Calculations on Ca2IrPtZn [Cm] with r²SCAN yield a lattice parameter along the a axis of 7.031 Å, a lattice parameter b of 8.698 Å, a c-axis length of 4.146 Å, a density of 8.640 g/cm³, an average nearest-neighbour interatomic distance of 2.735 Å and a mean interatomic distance between platinum and its 10 nearest neighbouring atoms of 2.901 Å. With rev-vdW-DF2, we obtain for Ba3P3O10Cl [Pca21] a lattice parameter along the a axis of 14.230 Å, a lattice parameter b of 5.586 Å and a c-axis length of 14.201 Å. When it is measured, a = 14.277, b = 5.597, c = 14.159 Å (293 K, diffraction, on the paper's own axes). Calculations on cubic CaZrO3 [Pm-3m] with PBE0 yield a lattice parameter along the a axis of 4.102 Å. In the lab, it shows a = 4.02 Å (diffraction). Calculations on fayalite (Fe2SiO4) with AM05 yield a lattice parameter along the a axis of 9.946 Å, a lattice parameter b of 5.815 Å and a c-axis length of 5.011 Å. Experimentally, it has a = 10.479, b = 6.087, c = 4.819 Å (quoted from Fujino et al., on the paper's own axes). With r²SCAN+rVV10, we obtain for PbGe3Se6 [Pm] a lattice parameter along the a axis of 6.483 Å, a lattice parameter b of 3.731 Å, a c-axis length of 10.28 Å, a density of 6.132 g/cm³, an average nearest-neighbour interatomic distance of 2.580 Å and a lattice angle β of the conventional cell of 101.7 degrees. With GGA-PBE, we obtain for monoclinic CuMnO2 a lattice parameter along the a axis of 5.710 Å, a lattice parameter b of 2.884 Å, a c-axis length of 5.920 Å and a β of 103.69 degrees. Experiment gives it a = 5.592, b = 2.883, c = 5.892 Å (on the paper's own axes). With B3LYP, we obtain for monoclinic MoO2 [P21/c] a lattice parameter along the a axis of 5.582 Å, a lattice parameter b of 4.890 Å, a c-axis length of 5.673 Å and a β of 119.61 degrees. In the lab, it shows a = 4.86, c = 2.79 Å (distorted rutile, rutile-type tetragonal cell of distorted structure, on the paper's own axes). With HSE, we obtain for a substitutional I impurity at the Br site (I(Br)) (5-fold site) in Li2MgBr4 [Cmmm] (12.5% I) a lattice parameter along the a axis of 8.048 Å, a lattice parameter b of 11.06 Å, a c-axis length of 3.915 Å, a doped-site bond distance d_avg, averaged over the 5 nearest neighbours of 2.883 Å and a relative change in mean atomic volume of 4.349 %.